Calculated properties

Mg$_2$FeNbO$_6$ (R3); r2SCAN+U; largest spin moment within a sphere 3.92 μB
GdNiAl$_4$Ge$_2$ (R$\bar{3}$m); DFT-r2SCAN; largest spin moment within a sphere 7.05 μB
CrXeF$_6$ (P2$_1$/c); r2SCAN+U+rVV10; largest spin moment within a sphere 1.56 μB; best other order less best altermagnet 0.0 meV per magnetic atom
filled skutterudite BaFe$_4$Sb$_{12}$; DFT-r2SCAN; largest spin moment within a sphere 1.48 μB; best other order less best altermagnet -22 meV per magnetic atom
Tl-1212 TlBa$_2$YCu$_2$O$_7$; r2SCAN+U; largest spin moment within a sphere 0.58 μB; vs experimental value: ordered moment = 0.52 μB (for Cu, at a low temperature, by neutron scattering)
Sc$_8$BiSb$_2$ (C2/m); DFT-r2SCAN; largest spin moment within a sphere 0.41 μB
TlVAsO$_6$ (C2); DFT-r2SCAN; largest spin moment within a sphere 0.74 μB
MgRh$_2$IrO$_6$ (R3); DFT-r2SCAN; largest spin moment within a sphere 0.39 μB
FeInIrO$_6$ (P$\bar{3}$1c); r2SCAN+U; largest spin moment within a sphere 4.02 μB; best other order less best altermagnet -41 meV per magnetic atom
Sr$_5$NpN$_5$ (C2); DFT-r2SCAN; largest spin moment within a sphere 1.21 μB
TlCoPuCl$_6$ (Cc); r2SCAN+U; largest spin moment within a sphere 4.72 μB; mean spin splitting in the top 1 eV of filled states 0.009 eV; mean spin splitting in the bottom 1 eV of empty states 0.014 eV; best other order less best altermagnet 0.1 meV per magnetic atom
V$_7$Ir$_6$ (R$\bar{3}$m); DFT-r2SCAN; largest spin moment within a sphere 1.64 μB